Measured properties

Q: What cell volume V has been measured for InAgSe2 (I-42d, 16 atoms per cell, diffraction)?
A: 432 Å³, or 27.00 Å³ per atom.

Q: What cell volume V has been measured for SnH22Cl6O10 (P21/c, Z = 2, diffraction)?
A: 905.9 Å³, or 11.61 Å³ per atom.

Q: What cell volume V has been measured for CuC4O6N8H4Br2 (P21/c, Z = 2, 298 K, diffraction)?
A: 596.9 Å³, or 11.94 Å³ per atom.

Task: give the experimental result for Cs2LiCrF6 (2L elpasolite, Cs2LiGaF6 type, P-3m1, Z = 1).
Answer: cell volume V 172.6 Å³, or 17.26 Å³ per atom

Q: What cell volume V has been measured for NaBrO3 (P213, 20 atoms per cell, diffraction)?
A: 301.7 Å³, or 15.09 Å³ per atom.

Q: What cell volume V has been measured for EuS (cubic, Fm-3m, 8 atoms per cell, 298.15 K)?
A: 212.6 Å³, or 26.57 Å³ per atom.

Task: give the experimental result for TlP2H5O8 (C2/c, 64 atoms per cell, diffraction).
Answer: cell volume V 753.8 Å³, or 11.78 Å³ per atom

Q: What cell volume V has been measured for Sb2Te2Se (R-3m, hexagonal axes, 15 atoms per cell, 302 K, diffraction)?
A: 454.7 Å³, or 30.32 Å³ per atom.

Q: What cell volume V has been measured for TlLuSe2 (R-3m, hexagonal axes, Z = 3, powder XRD)?
A: 331.8 Å³, or 27.65 Å³ per atom.

Q: What cell volume V has been measured for MnNi2Sb (Cu2AlMn type (L21), Fm-3m, Z = 4)?
A: 217.4 Å³, or 13.59 Å³ per atom.

Task: give the experimental result for Tl2Hg3Te4 (C2/c, 36 atoms per cell, 293 K, diffraction).
Answer: cell volume V 1131 Å³, or 31.42 Å³ per atom

Task: give the experimental result for H11C6NO2 (Pccn, 80 atoms per cell, 297 K, diffraction).
Answer: cell volume V 726.5 Å³, or 9.08 Å³ per atom